DFT results

| compound | space group | system | method | computed band gap Eg [eV] | experiment |
|---|---|---|---|---|---|
| rhombohedral LaAlF6 | R-3m, rhombohedral | - | r²SCAN | 5.8 | - |
| monoclinic Sr2AgTcO6 | P2_1/c, monoclinic | - | HSE | 1.4 | - |
| PbBi2TeSe3 | P2/m | - | HSE | 0.9 | - |
| rhombohedral KOsBr6 | R-3m, rhombohedral | under an applied pressure of 1 GPa | GGA-PBEsol | 0.0 | - |
| C12H10P2Te2 | P1 | - | LDA | 0.6 | - |
| orthorhombic NbNiPd | Pmmm, orthorhombic | SL with (m, n) = (1, 1) | LDA | 0.0 | - |
| tetragonal Mg3TiAu12 | P4/mmm, tetragonal | - | r²SCAN | 0.0 | - |
| ilmenite NaBiO3 | - | - | LAK | 1.6 | band gap = 2.6 eV |
| rhombohedral Sr3(AsO4)2 | R-3m, rhombohedral | - | r²SCAN | 5.0 | - |
| cubic MoMn2Si | Fm-3m, cubic | - | HSE | 0.0 | - |
| monoclinic HfTa2W8 | C2/m, monoclinic | under uniaxial strain of +1.5% in the [001] direction, other dimensions fixed | GGA-PBEsol | 0.0 | - |
| orthorhombic Al7Ni5 | Pmm2, orthorhombic | - | HSE | 0.0 | - |
| rhombohedral SrLa3Al8 | R3m, rhombohedral | - | r²SCAN | 0.0 | - |
| LiZrRhPb | F-43m | - | rMS-RPBEl | 1.3 | - |
| orthorhombic RaVS3 | Cmc2_1, orthorhombic | - | HSE | 1.9 | - |
| triclinic VW6O12 | P1, triclinic | - | HSE | 1.4 | - |